First-principles data

1. ZrTa₃Si₂ in No. 42: SCAN electronic DOS in a window of about ±0.2 eV centered on the Fermi energy 0.567 states/eV per atom
2. CuZn₇ in No. 187: r2SCAN meta-GGA main component Vzz of the EFG tensor at Cu -0.52 ×10²¹ V/m², asymmetry parameter of the electric field gradient at Cu 0.00, Cu quadrupolar coupling constant CQ (absolute value) 2.76 MHz, maximum copper nuclear quadrupole resonance (NQR) frequency 1.38 MHz
3. Ca6Ni2PdIn3 in Cmmm: HSE06 hybrid DFT computed Eg 0.0 eV
4. Li4CrSnO6 in C2: r2SCAN+U energy above the hull (EAH) 36 meV/atom, density 4.41 g cm⁻³, formation energy with SOC -2.156 eV per atom
5. C16H10O10Zn2 in P-1: r2SCAN+rVV10 in-plane effective electron mass m*e,∥ 6.1 m₀, electron density-of-states effective mass 8.4 m₀, NC (300 K) 6.1e+20 cm^-3, energy separation between the two lowest conduction bands 0.49 eV, hole effective mass mh* 4.2 m₀, hole mass mh along the layers 2.8 m₀
6. La₂MgO₂Se₂ in No. 115, temperature: 300 K: r2SCAN meta-GGA κ_lat 7.0 W/m-K, phonon thermal conductivity of the isotopically pure crystal 7.2 W/m-K, lattice thermal conductivity κL for 100 nm grains 5.0 W/m-K, lattice thermal diffusivity αL 4.1 mm²/s, CV 1.70 MJ/(m³ K), anharmonic phonon line width in % of frequency (heat-capacity-weighted average) 1.4
7. alpha-GeSe in Pnma, -0.5% biaxial strain in the (001) plane: rVV10 lowest zone-centre optic mode frequency (negative when imaginary) 25.25 cm^-1
8. ordered K₀.₅Na₁.₅AuBi in No. 6: r2SCAN+rVV10 energy above the hull (EAH) 18 meV/atom, cohesive energy per atom 2.55 eV per atom, density 6.79 g cm⁻³, formation energy with SOC -0.396 eV per atom
9. HfTi₂NiIr₂Al₃ in No. 38: r2SCAN meta-GGA 400–700 nm absorption cross section per volume of a sphere in water in the small-particle limit 11 μm²/μm³, 700–1350 nm absorption cross section per volume of a sphere in water in the small-particle limit 2.9 μm²/μm³
10. Rb₄KPu₃O₁₂ in No. 87: r2SCAN+U average Bader charge of Rb 0.87 e, average Bader charge of K 0.86 e, average Bader charge of Pu 2.71 e, average Bader charge of O -1.04 e
11. BiSbO₄ in No. 88: r2SCAN meta-GGA atomic volume 14 Å^3/atom [lab value: BiSbO4 (C2/c): volume = 12.86 Å³/atom (293 K, diffraction)]
12. FrLi₅(BO₃)₂ in No. 15: r2SCAN meta-GGA first-neighbor distance r(B–O) 1.37 angstrom, first-neighbor distance r(Li–O) 1.90 angstrom, first-neighbor distance r(Fr–O) 3.23 angstrom
13. Nb3AlC in Cmcm: r2SCAN meta-GGA atomic volume 15 Å^3/atom
14. glassy (ZrO₂)₀.₇₉₅(Sc₂O₃)₀.₁₃₃(Al₂O₃)₀.₀₃₆(Nb₂O₅)₀.₀₃₆: r2SCAN+rVV10 (remark: a learned potential made the glass) density 5.08 g cm⁻³
15. monoclinic GeP in No. 12, Ca in an interstitial position: r2SCAN+rVV10, against HSE06's band edges EC − ED 0.57 eV, trap depth of the deepest defect level, relative to the nearest band edge 0.54 eV
16. Ca₂PdGa₁₀ in No. 139: r2SCAN meta-GGA mean interband ε″ (800–2500 nm) 32
17. YbPdGa₂ in No. 63: r2SCAN meta-GGA plasma frequency 4.27 eV, vF,rms 3.82 ×10⁵ m/s, bulk resistivity × electron mean free path 11.2 ×10⁻¹⁶ Ω m², min. plasma freq. 4.05 eV, largest principal plasma frequency 4.57 eV, best-axis ρλ 10.6 ×10⁻¹⁶ Ω m²
18. Rb₂K₃PuO₆ in No. 12: r2SCAN meta-GGA energy above the hull (EAH) 11 meV/atom, cohesive energy per atom 4.11 eV per atom, density 4.55 g cm⁻³, formation energy with SOC -2.131 eV per atom
19. BaPt₂GeBi in No. 11: r2SCAN meta-GGA plasma frequency 3.47 eV, vF,rms 5.70 ×10⁵ m/s, bulk resistivity × electron mean free path 25.3 ×10⁻¹⁶ Ω m², min. plasma freq. 2.48 eV, largest principal plasma frequency 4.01 eV, best-axis ρλ 19.4 ×10⁻¹⁶ Ω m²
20. NaCl2 in I4/mmm: r2SCAN meta-GGA lowest zone-centre optic mode frequency (negative when imaginary) 28.36 cm^-1
21. CoAg₅ in No. 65: r2SCAN+rVV10 (remark: not the ground state) electronic DOS in a window of about ±0.2 eV centered on the Fermi energy 0.285 states/eV per atom, near-EF spin polarization -10.18 %, maximum local spin moment 2.012 Bohr magnetons
22. AuSeO₃ in No. 2, temperature: 600 K: r2SCAN+rVV10 κ_lat 1.7 W/m-K, phonon thermal conductivity of the isotopically pure crystal 1.7 W/m-K, lattice thermal conductivity κL for 100 nm grains 1.5 W/m-K, lattice thermal diffusivity αL 0.68 mm²/s, CV 2.51 MJ/(m³ K), anharmonic phonon line width in % of frequency (heat-capacity-weighted average) 5.0
23. BiInO₃ in No. 62: r2SCAN meta-GGA electron Fröhlich parameter αe 2.18, electron polaron binding energy Ep 113 meV, electron-polaron mass m_pol 1.0 m₀, hole Fröhlich parameter αh 4.77, Eb (hole polaron) 256 meV, hole polaron effective mass 12 m₀
24. Cu₆Zn₂Ga in No. 12: r2SCAN meta-GGA Ga quadrupolar coupling constant CQ (absolute value) 6.66 MHz, maximum gallium nuclear quadrupole resonance (NQR) frequency 3.43 MHz
25. VWS₄ in No. 12: r2SCAN+D3(BJ) atomic volume 17 Å^3/atom
26. Fm-3m AgBr(110) on P42/mnm SnO2(100): r2SCAN+rVV10 work of separation (WoS) 0.753 J/m^2, shortest film–substrate distance 2.28 angstrom, interface dipole Δ -0.292 eV
27. Ti₂MoIn in No. 123: r2SCAN meta-GGA ρλ along the worst axis 14.8 ×10⁻¹⁶ Ω m²
28. LiLu₂NbO₆ in No. 14: GGA-PBEsol θD from elastic constants 402.3 K
29. Nb12NiGa3 in Pmmm: r2SCAN meta-GGA Ga 4p PDOS per atom integrated over occupied states 2.3, occupied Ga 4p band center relative to the Fermi level -2.76 eV
30. glassy (Al₂O₃)₀.₅₃₂(SiO₂)₀.₃₈₇(Ta₂O₅)₀.₀₈₁: HSE06 hybrid DFT (remark: a learned potential made the glass) computed bandgap energy with band tails included 5.315 eV
31. CsLaTe₂ in No. 160, Bi substitutional on Te (site 1 of 2), sublattice concentration 1/14: PBE0 (remark: doubtful) computed largest Eg near the Fermi energy 1.346 eV, computed energy gap between occupied and unoccupied states 1.346 eV
32. ordered Mg₀.₄Cd₀.₆S in No. 166, (11-20) surface plane, 7.5-Å-thick slab: PBEsol+D3(BJ) surface ionisation energy 5.1 eV